Compound, Symmetry, Functional, Result, lab value
MoTi4Sb, No. 123, "PET-OMAD, harmonic (on a structure that the potential relaxed and DFT didn't)", "upper-to-lower edge frequency ratio of the lowest phonon band gap (machine-learning potential, 1 if no gap) 1; EZP (ML potential) 32.0 meV atom⁻¹; vibrational contribution to the entropy at T = 298 K (ML potential) 196.2 J/(mol K); harmonic phonon heat capacity at 298 K calculated with a machine-learned potential 140.4 J/(mol K)", -
body-centered cubic W, -, PBE, αV/3 (300 K) 4.664 ppm/K; macroscopic Grüneisen parameter at 300 K 1.729; heat capacity at constant pressure (300 K) 24.27 J/(mol K); entropy at 298.15 K 33.68 J/(mol K), "linear thermal expansion coefficient = 4.5 10⁻⁶/K (298 K, CRC Handbook value), Grüneisen parameter = 1.62 (bcc, 298 K, from expansion, compressibility and heat capacity), heat capacity = 24.6 J/(mol K) (bcc, 293 K), standard entropy = 7.806 cal/(mol K) (298.15 K, low-temperature calorimetry)"
SrCO3, No. 160, "PET-MAD, harmonic (on a structure that the potential relaxed and DFT didn't)", "upper-to-lower edge frequency ratio of the lowest phonon band gap (machine-learning potential, 1 if no gap) 2.52; EZP (ML potential) 95.3 meV atom⁻¹; vibrational contribution to the entropy at T = 298 K (ML potential) 104.0 J/(mol K); harmonic phonon heat capacity at 298 K calculated with a machine-learned potential 82.0 J/(mol K)", "SrCO3 (SOL-A): standard entropy = 23.2 cal/(mol K) (298 K); SrCO3 (strontianite, Pnma): heat capacity = 19.46 cal/(mol K) (298 K)"
spinel Ti2CuS4, No. 227, "PBEsol, quasi-harmonic to first order, at constant pressure, with the electrons' part, if any", isobaric heat capacity Cp at 300 K (PBEsol) 160.3 J/(mol K), -
K2NiP2, Cmcm, "a learned potential, harmonic, at constant volume, on a structure that the potential relaxed and DFT didn't", harmonic phonon heat capacity at 298 K calculated with a machine-learned potential 115.0 J/(mol K), -
AlI3, No. 14, "a learned potential, harmonic, on a structure that the potential relaxed and DFT didn't", "upper-to-lower edge frequency ratio of the lowest phonon band gap (machine-learning potential, 1 if no gap) 1.44; EZP (ML potential) 24.4 meV atom⁻¹; vibrational contribution to the entropy at T = 298 K (ML potential) 190.8 J/(mol K)", standard entropy = 48 cal/(mol K) (298 K)
Ni3PbO6, No. 63, "PET-OMat, harmonic (on a structure that the potential relaxed and DFT didn't)", "upper-to-lower edge frequency ratio of the lowest phonon band gap (machine-learning potential, 1 if no gap) 1.01; EZP (ML potential) 57.2 meV atom⁻¹; vibrational contribution to the entropy at T = 298 K (ML potential) 214 J/(mol K); harmonic phonon heat capacity at 298 K calculated with a machine-learned potential 204 J/(mol K)", -
AlIn2P2As, No. 119, PET-OMAD-S (machine-learned potential), softest optical mode frequency at q = 0 (negative if unstable) 53.27 cm⁻¹; αV/3 (300 K) 4.066 ppm/K; macroscopic Grüneisen parameter at 300 K 0.530; heat capacity at constant pressure (300 K) 135.24 J/(mol K); entropy at 298.15 K 186.96 J/(mol K), -